DFT results

Measurements on CdF2 (Fm-3m) at ambient pressure find a thermal conductivity of 4.3 W/(m K) (300 K). When fluorite CdF2 (space group Fm-3m) (at 6 GPa) is calculated with PBEsol, the minimum optical phonon frequency ω_min at the Γ point (imaginary modes negative) is 256.1 cm-1, the average κ_L at room temperature is 7.455 W/m-K and the κ_l,avg (300 K, no isotope scattering) is 7.498 W/m-K.
We ran PET-OMat-S (machine-learned potential) on AlPS4 (space group I-4) and found that its minimum optical phonon frequency ω_min at the Γ point (imaginary modes negative) is 90.95 cm-1, its average κ_L at room temperature is 7.430 W/m-K, its κ_L perpendicular to c at room temperature is 7.253 W/m-K, its κ_L along the c axis at room temperature is 7.782 W/m-K and its κ_l,avg (300 K, no isotope scattering) is 7.487 W/m-K.